Simulation summary

We ran strained cells' stresses (r²SCAN+rVV10) on Bi4Te3S3 (No. 160) (temperature: 600, bands: hse06, carriers: holes, doping: 19) and found that its P-wave modulus (AMSET input) is 58 GPa.

We ran DFT-r2SCAN on the cobalt palladium sulfide Co5PdS8 (No. 216) and found that its 3d-projected local density of states at the Fermi level per eV per cobalt atom is 0.36, its 4d-projected local density of states at the Fermi level per eV per palladium atom is 0.75 and its 3p-projected local density of states at the Fermi level per eV per sulfur atom is 0.26.

We ran r²SCAN shifted to the HSE06 gap on K2RhF6 (potassium hexafluororhodate(IV)) (No. 164) and found that its calculated E_onset − Eg is 0.11 eV, its energy at which direct absorption first reaches 10 per micrometre is 2.48 eV, its optical absorption coefficient for vertical transitions at a wavelength of 589 nm is 0.00 per μm and its limiting efficiency of a 0.5-micrometre-thick solar cell based on the direct absorption spectrum is 5.8 %.

When Si on Zn's site in Cu2ZnSiS4 (Pmn21) (in the growth that favours it most) is calculated with r²SCAN with HSE06 band edges, the defect formation energy ΔHD,q (q = +2, EF = EV) is 0.17 eV, the defect formation energy ΔHD,q (q = +1, EF = EV) is 1.08 eV, the defect formation energy ΔHD,q (q = 0, EF = EV) is 2.18 eV, the defect formation energy ΔHD,q (q = -1, EF = EV) is 4.46 eV and the defect formation energy ΔHD,q (q = -2, EF = EV) is 6.76 eV.

We ran DFT-r2SCAN on indium-site aluminum (Al_In) in Sr-Pt-In compound SrPt4In (No. 216) (1 in 4) and found that its D(E) averaged from about 0.4 eV below to about 0.4 eV above EF is 0.428 states/eV per atom.

When the magnesium palladium antimonide Mg2Pd5Sb2 (No. 123) is calculated with DFT-r2SCAN, the R(450 nm) is 58 %, the R(550 nm) is 60 %, the R(633 nm) is 66 % and the R(650 nm) is 67 %.

We ran DFT-r2SCAN on the (0001) surface plane of Y2Se3 (yttrium sesquiselenide) (No. 167) (9.6 Å film) and found that its E_vac − E_VBM is 7.0 eV.

When the La-Cu-Al compound LaCu5Al7 (No. 44) is calculated with DFT-r2SCAN, the unscreened Drude plasma energy is 4.74 eV, the minimum unscreened plasma energy over polarizations is 4.28 eV, the lowest plasmon energy is 15.03 eV, the plasmonic quality factor −ε1/ε2 at 633 nm is 0.06, the solar absorptivity of the opaque material is 36 % and the T_lum (film thickness 10 nm) is 14 %.

When the Ti-Cu-Al compound TiCuAl (No. 63) is calculated with DFT-r2SCAN, the V/N is 14 Å³ per atom.

We ran PET-OMat-S (machine-learned potential) on La3Rh2ZnGa2 (Ima2) and found that its V/N is 24 Å³ per atom.

When PbTeO4 (lead tellurate) (No. 15) is calculated with DFT-HSE06, the calculated lowest direct bandgap is 3.24 eV, the calculated band gap in the presence of spin-orbit coupling is 3.09 eV and the calculated direct gap Eg,dir with spin-orbit coupling included is 3.16 eV.

We ran DFT-HSE06 on the calcium indium ruthenium oxide Ca2InRuO6 (No. 12) and found that its electronic dielectric constant is 5.06, its refractive index (RI) is 2.25, its double refraction is 0.044, its reflectance R (hν < Eg) is 0.148 and its clamped-ion polarisability is 16.9 Å³ per formula unit.

When TaWMo4CuIr (Pmm2) (+2% biaxial strain in the (010) plane) is calculated with DFT-HSE06 (remark: doubtful: the average over energy may be far from the value at the Fermi level itself, and can even change the other way), the D(E) averaged from about 0.2 eV below to about 0.2 eV above EF is 0.662 states/eV per atom.

When Nb2WMo (Fm-3m) is calculated with DFT-PBEsol, the D(E) averaged from about 0.2 eV below to about 0.2 eV above EF is 0.573 states/eV per atom and the average electron speed at the Fermi level is 8.245 10⁵ m/s.

When LiAt (P63mc) is calculated with r²SCAN+rVV10, the shortest Li–At bond length is 2.84 Å.

When Rb2ZnCl4 (rubidium tetrachlorozincate) (No. 62) is calculated with r²SCAN+rVV10, the V/N is 29 Å³ per atom. As measured, it has a volume of 30.66 Å³/atom (diffraction).

When the indium chromium titanium fluoride In2CrTiF8 (No. 2) (at 300 K) is calculated with r²SCAN+U+rVV10, the median heat-carrier MFP is 1.7 nm, the median velocity of the phonons responsible for heat conduction is 2.2 km/s and the κ-weighted median phonon relaxation time is 0.64 ps.

When BeSe (P42/mnm) is calculated with DFT-r2SCAN, the effective LO phonon energy ħω_LO is 69 meV.

When C10H17 (P-1) is calculated with HSE06+D3, the ΔEf is -0.1 eV per atom.

When LiHF2 (lithium hydrogen difluoride) (No. 166) is calculated with DFT-r2SCAN, the frequency ω of the strongest infrared-active mode is 1518 cm⁻¹, the integrated molar absorption coefficient of the strongest IR band is 3646 km/mol, the infrared intensity sum is 5185 km/mol and the highest polar LO phonon frequency is 2314 cm⁻¹.

We ran DFT-r2SCAN on the 99Ru Mössbauer spectrum of Ti2NbRu3 (P4/mmm) and found that its average isomer shift relative to Ru metal is 0.03 mm/s.

We ran r²SCAN+rVV10 on Fm-3m ErAs(100) deposited on Fm-3m PaAs(100) and found that its ideal work of separation is 2.21 J m⁻², its minimum interfacial distance is 2.85 Å and its ΔΦ (ErAs relative to PaAs) is 0.791 eV.

When holes in stannite GaZn2CuSe4 (No. 121) is calculated with HSE06 + SOC, the thermopower at 300 K for a doping level of 1e+18 cm⁻³ is 483 μV/K, the thermopower at 300 K for a doping level of 1e+19 cm⁻³ is 294 μV/K, the thermopower at 300 K for a doping level of 1e+20 cm⁻³ is 139 μV/K and the thermopower at 300 K for a doping level of 1e+21 cm⁻³ is 55 μV/K.

We ran r²SCAN+D3(BJ)-ATM on the Ca-Mg-Sc-Ru compound Ca2Mg25Sc18Ru9 (No. 8) (close pair) and found that its D(E) averaged from about 0.4 eV below to about 0.4 eV above EF is 0.430 states/eV per atom and its E(pair) − E(isolated defects) is 0.171 eV.

We ran DFT-r2SCAN on the La-Ru-Pd compound La4RuPd3 (No. 25) and found that its resistivity–mean free path product along the worst axis is 22.7 ×10⁻¹⁶ Ω m².

We ran DFT-PBEsol on the Ca-Cu-Sn compound CaCu2Sn2 (No. 12) and found that its θD from elastic constants is 265.7 K.

When RbGeB3O7 (No. 33) is calculated with DFT-r2SCAN, the bulk elastic modulus is 34 GPa.

We ran DFT-r2SCAN on the niobium nickel germanide Nb2NiGe (No. 11) and found that its 4p-projected electron count per Ge site in the occupied bands is 3.0 and its mean energy of the filled germanium 4p states measured from the Fermi level is -3.60 eV.

When the yttrium titanium gallium nitride Y2TiGaN (No. 123) is calculated with DFT-r2SCAN, the modulus of the nitrogen nuclear quadrupole coupling e²Qq/h is 1.17 MHz and the highest pure quadrupole resonance frequency of nitrogen is 0.874 MHz.

We ran DFT-r2SCAN on Bi2HoO4I (No. 123) (at 600 K) and found that its median heat-carrier MFP is 6.6 nm, its median velocity of the phonons responsible for heat conduction is 2.0 km/s and its κ-weighted median phonon relaxation time is 4.0 ps.

When electrons in scandium iridium carbide Sc3IrC4 (No. 12) is calculated with r²SCAN + SOC (remark: The undoped crystal's own electrons and holes change the coefficient by 10 μV/K or more up to 10²¹ per cm³ at 300 K, up to 10²¹ at 600 K and up to 10²¹ at 900 K, and the second set's often at heavier doping and lower temperature too. Those values, of which some even have their sign reversed, hang on the overlap, and on giving electrons and holes the same relaxation time. r2SCAN can close a real gap), the thermopower at 600 K for a doping level of 1e+18 cm⁻³ is 20 μV/K, the thermopower at 600 K for a doping level of 1e+19 cm⁻³ is 20 μV/K, the thermopower at 600 K for a doping level of 1e+20 cm⁻³ is 17 μV/K and the thermopower at 600 K for a doping level of 1e+21 cm⁻³ is -16 μV/K.

We ran DFT-r2SCAN on Rh5Ga6 (Immm) and found that its phonon energy at which the cumulative resistivity at 77 K reaches 50% of its total is 13 meV.